InVO4 (Cmcm, orthorhombic) by HSE06+BSE => binding energy of the first direct exciton 1.428 eV, EX (lowest bright state) 3.358 eV, n_BSE(589 nm) 2.054
N (P42/mnm, tetragonal) by G0W0+BSE => binding energy of the first direct exciton 6.074 eV, EX (lowest bright state) 12.19 eV, n_BSE(589 nm) 1.302; vs experimental value: N2 (solid): refractive index 1.22 (at 488 nm, 60 K)
AlNbO4 (I-4m2, tetragonal), -2% (001) biaxial strain by HSE06+BSE => binding energy of the first direct exciton 0.503 eV, EX (lowest bright state) 2.533 eV
C10H10Cl2CdN6O2 (P-1), at 1 GPa by HSE06+BSE => binding energy of the first direct exciton 2.002 eV
Lu2Si2O7 (Fd-3m, cubic) by HSE06+BSE (remark: doubtful) => binding energy of the first direct exciton 1.028 eV, EX (lowest bright state) 6.292 eV, n_BSE(589 nm) 1.997; vs experimental value: Lu2Si2O7 (C2/m): refractive index 1.74 (Ce-doped)
SiNH6F (R3m, rhombohedral) by HSE06+BSE => binding energy of the first direct exciton 1.247 eV, EX (lowest bright state) 5.631 eV, optical absorption threshold at 10 per micron 5.584 eV, power reflection coefficient at 589 nm 5.792 %, real part of the complex refractive index at 589 nm 1.634
TiO2 (Pna21), +2% uniaxial strain along [010] by HSE06+BSE => binding energy of the first direct exciton 0.997 eV, EX (lowest bright state) 3.934 eV, n_BSE(589 nm) 1.942; vs experimental value: TiO2 (P42/mnm): exciton binding 0.004 eV (by wavelength-modulated optical absorption, on a single crystal); unstrained TiO2 (phase not stated): refractive index 2.71 (polymorph)
GaPOS3 (P1, triclinic) by G0W0+BSE => binding energy of the first direct exciton 0.609 eV, EX (lowest bright state) 4.790 eV, n_BSE(589 nm) 2.221
MgTa2O6 (C2/m) by HSE06+BSE => binding energy of the first direct exciton 1.477 eV, EX (lowest bright state) 4.609 eV, optical absorption threshold at 10 per micron 4.985 eV, power reflection coefficient at 589 nm 11.80 %, real part of the complex refractive index at 589 nm 2.046; vs experimental value: MgTa2O6 (P42/mnm): refractive index 2.07 (in the basal plane, direct focusing in a polarizing microscope)
β-SrCN2 by HSE06+BSE => binding energy of the first direct exciton 1.315 eV, n_BSE(589 nm) 1.905
CsKGeCl6 (F-43m, cubic) by HSE06+BSE => binding energy of the first direct exciton 1.490 eV, EX (lowest bright state) 2.673 eV
Ta2O5 (C2/m, monoclinic), -2.25% biaxial strain in (010), no Poisson relaxation by HSE06+BSE => binding energy of the first direct exciton 0.729 eV, EX (lowest bright state) 4.223 eV, n_BSE(589 nm) 2.074; vs experimental value: unstrained Ta2O5 (phase not stated): refractive index 2.24 (single crystal, at 514.5 nm)
YSeO3F (P21/m, monoclinic), +1.5% strain along the [100] axis, no transverse cell relaxation by G0W0+BSE => binding energy of the first direct exciton 1.628 eV, EX (lowest bright state) 5.192 eV, n_BSE(589 nm) 1.749
Cs2LiInCl6 (Fm-3m, cubic) by evGW+BSE => binding energy of the first direct exciton 1.049 eV, n_BSE(589 nm) 1.721
CH4N2O (Pnma), at 2 GPa by HSE06+BSE => binding energy of the first direct exciton 2.077 eV, EX (lowest bright state) 5.685 eV, n_BSE(589 nm) 1.735